BiAlS2 [C2/c] was studied in r²SCAN, where its minimum aluminum–sulfur bond distance d_min equals 2.40 Å and its minimum bismuth–sulfur bond distance d_min equals 2.80 Å. Na2Te (110) covered by TiSb2 (101) was studied in r2SCAN+rVV10 (remark: this method failed a lab check: work of separation), where its ideal work of separation equals 0.667 J m-2. Within r2SCAN+rVV10, Fe-site Au (next to 4 Fe and 4 Ga) in D03 Fe3Ga (1 in every 24 substituted) is found to have an electronic density of states near the Fermi level (within about 0.4 eV) of 0.667 states/eV per atom, a degree of spin polarisation around EF of -50.12 %, a net spin magnetisation per cell of 58.4 μB and a largest on-site spin moment of 2.803 μB. Al2Cr4Se9 [P-3c1] was studied in r²SCAN, where its spin splitting between the valence band edges equals 0.13 eV and its E_CBM(opposite spin) − E_CBM equals 0.78 eV. Within GGA-PBEsol, ordered TiMnCoSn0.75Ge0.25 [P-43m] is found to have an E_form of -0.34 eV/atom. PdRuF6 [P-31c] was studied in r²SCAN, where its electron density-of-states effective mass equals 10 m0, its effective density of states in the conduction band at 300 K equals 8.1e+20 cm^-3, its energy difference from the first conduction band to the next with the same spin equals 0.00 eV, its hole mass equals 5.0 m0, its hole DOS mass mdh equals 8.7 m0 and its 300 K effective density of valence-band states NV equals 6.4e+20 cm^-3. Within BEEF-vdW, Pb-site In in PbSnS2 [P2_1/c] (1 in every 8 substituted) is found to have a ΔE_sub of 0.76 eV. Within r²SCAN, Sr2ZrTiO6 [P4mm] is found to have an average net Bader charge per Sr atom of 1.63 e, an average net Bader charge per Zr atom of 2.63 e, an average net Bader charge per Ti atom of 2.32 e and an average net Bader charge per O atom of -1.37 e. Within r²SCAN, Th2OsSi3 [Fmmm] is found to have an average Bader volume of Th of 22.1 Å3, an average Bader volume of Os of 24.9 Å3 and an average Bader volume of Si of 18.5 Å3. AgMn2InSe4 [I-42m] was studied in r2SCAN+rVV10, where its EFG Vzz (Ag) equals 0.53 ×10²¹ V/m², its Ag-site field-gradient asymmetry parameter equals 0.00, its EFG Vzz (Mn) equals 1.07 ×10²¹ V/m², its Mn-site field-gradient asymmetry parameter equals 0.00, its abs(CQ) for Mn equals 8.55 MHz and its highest Mn NQR frequency equals 2.56 MHz. A small hole polaron in Ga7Se10 [R32] was studied in r2SCAN+rVV10, where its trapping energy E_trap equals 0.32 eV, its trap level above the valence band edge equals 1.00 eV, its distortion energy E_dist equals 0.68 eV and its hopping barrier equals 0.13 eV. CoGe2 [I4/mcm] was studied in r²SCAN, where its second-order elastic constant C11 equals 304 GPa, its second-order elastic constant C12 equals 65.5 GPa, its second-order elastic constant C13 equals 73.3 GPa, its second-order elastic constant C33 equals 261 GPa, its second-order elastic constant C44 equals 54.9 GPa and its second-order elastic constant C66 equals 91.2 GPa. Within r²SCAN, the (100) surface of Nb6WRh [I4/mmm] (6.8 Å film) is found to have an E_surf of 2.53 J m-2. Within r²SCAN, La5Rh2Ag2 [Cmce] is found to have a per-atom electron population of the occupied La(5d) states of 2.2, a centre of gravity of the occupied La 5d states with respect to the Fermi energy of -1.88 eV, a per-atom electron population of the occupied La(4f) states of 0.2, a centre of gravity of the occupied La 4f states with respect to the Fermi energy of -1.81 eV, a per-atom electron population of the occupied Rh(4d) states of 8.3 and a centre of gravity of the occupied Rh 4d states with respect to the Fermi energy of -2.59 eV. Ti8CrBi2 [Immm] was studied in r²SCAN, where its intraband plasma frequency equals 1.77 eV, its vF,rms equals 1.86 ×10⁵ m/s, its ρλ equals 32.1 ×10⁻¹⁶ Ω m², its minimum plasma energy ħω_p equals 1.53 eV, its largest principal plasma frequency equals 2.13 eV and its ρλ along the most favorable axis equals 24.6 ×10⁻¹⁶ Ω m². Sc2HfRh9 [P4/mmm] was studied in r²SCAN, where its free-carrier plasma energy without interband screening equals 5.73 eV, its minimum principal-axis bare plasma energy ħω_p,min equals 5.62 eV, its position of the lowest plasmon resonance equals 9.89 eV, its Q_LSP (−ε′/ε″) at 633 nm equals 0.87, its solar-weighted absorptance of an optically thick sample equals 31 % and its daylight transmission at 10 nm thickness equals 24 %. Within GGA-PBEsol, Cs3GaF6 [P-1] is found to have a G_VRH of 5.90 GPa, a Young's modulus (Voigt–Reuss–Hill average) of 16.71 GPa, a maximum zone-centre vibrational frequency of the computational cell of 501.8 1/cm, a polycrystalline Poisson's ratio ν (Hill average) of 0.417, a polycrystalline P-wave velocity of 2.952 km s⁻¹ and a transverse elastic wave velocity in the polycrystal of 1.115 km s⁻¹. Within r²SCAN, ZrTi2Ni2Pd2As4 [Pm] is found to have a rigidity modulus of 62.5 GPa, a Young's modulus (Y) of 163 GPa, a Poisson coefficient of 0.31, a density ρ of 7.69 g/cc, a B of 141 GPa and a universal anisotropic index of 0.17. amorphous In61Ga29Sn10 oxide was studied in r2SCAN+rVV10 (remark: a learned potential made the glass), where its ⟨Z*⟩ of Ga equals 2.97 e, its ⟨Z*⟩ of In equals 3.27 e, its ⟨Z*⟩ of O equals -2.09 e and its ⟨Z*⟩ of Sn equals 3.89 e. Within r2SCAN+rVV10, BaCuBi [P63/mmc] is found to have an EFG Vzz (Ba) of -2.60 ×10²¹ V/m², a Ba-site field-gradient asymmetry parameter of 0.00, an abs(CQ) for Ba of 14.8 MHz, a highest Ba NQR frequency of 7.41 MHz, an EFG Vzz (Cu) of 7.67 ×10²¹ V/m² and a Cu-site field-gradient asymmetry parameter of 0.00. Within r²SCAN, K3Na2IrO6 [C2/m] is found to have an intraband plasma frequency of 0.92 eV, a vF,rms of 0.91 ×10⁵ m/s, a ρλ of 55.8 ×10⁻¹⁶ Ω m², a minimum plasma energy ħω_p of 0.85 eV, a largest principal plasma frequency of 1.01 eV and a ρλ along the most favorable axis of 47.4 ×10⁻¹⁶ Ω m². When Ni on Si is measured, the Schottky barrier for electrons is 0.67 eV (n-type) and the Schottky barrier for holes is 0.51 eV (300 K). Si (111) contacted by Ni was studied in r2SCAN with HSE06 band edges, where its n-type barrier height equals 0.591 eV and its p-type barrier height equals 0.528 eV. Within r²SCAN, fluorite CdF2 [Fm-3m] is found to have an average Bader volume of Cd of 13.6 Å3 and an average Bader volume of F of 12.7 Å3. CuSi2 [P4/mmm] was studied in r²SCAN (remark: doubtful), where its lowest Γ-point phonon frequency excluding acoustic modes (imaginary reported as negative) equals 60.54 1/cm. Within GGA-PBEsol, Zr2VB4 [Immm] (at the lattice parameters of Ta2VB4) (remark: without LO-TO splitting) is found to have a highest phonon wavenumber at q = 0 (without LO–TO splitting) of 1037 1/cm. When Rh2VSn (I4/mmm) is measured, a = 4.062, c = 7.291 Å (diffraction). Within PBE+D3, Rh2VSn [I4/mmm] is found to have a cell length a of 4.030 Å and a lattice constant c of 7.330 Å. Co2MnSn (110) covered by Ag (110) was studied in r2SCAN+rVV10, where its ideal work of separation equals 2.39 J m-2, its shortest distance across the interface equals 2.59 Å and its contact potential difference (CPD) equals -0.411 eV. Within r2SCAN+D4, the (001) facet of HfPo [P4/nmm] is found to have an E_surf of 0.17 J m-2. Within HSE06 + spin-orbit coupling, n-type carriers in ordered AgCd0.5Zn1.5GaS4 [P1] is found to have a Seebeck coefficient at 600 K and a carrier concentration of 1e+18 cm⁻³ of -376 μV K⁻¹, a Seebeck coefficient at 600 K and a carrier concentration of 1e+19 cm⁻³ of -189 μV K⁻¹ and a Seebeck coefficient at 600 K and a carrier concentration of 1e+20 cm⁻³ of -60 μV K⁻¹. ordered CuInTe1.5S0.5 [C2] was studied in HSE06 + spin-orbit coupling, where its intrinsic thermopower at 600 K equals -461 μV K⁻¹ and its intrinsic thermopower at 900 K equals -308 μV K⁻¹. Within r²SCAN, Ba3Al2Si4 [C2/m] is found to have a second-order elastic constant C44 of 43.1 GPa, a second-order elastic constant C55 of 40.4 GPa, a second-order elastic constant C66 of 42.2 GPa, a second-order elastic constant C15 of -8.7 GPa, a second-order elastic constant C25 of -5.7 GPa and a second-order elastic constant C35 of -8.4 GPa. Neptunium-237 Mössbauer spectra of Na3Sc2NpS6 [C2/m] was studied in r²SCAN, where its Np isomer shift relative to NpAl2 equals 18 mm/s.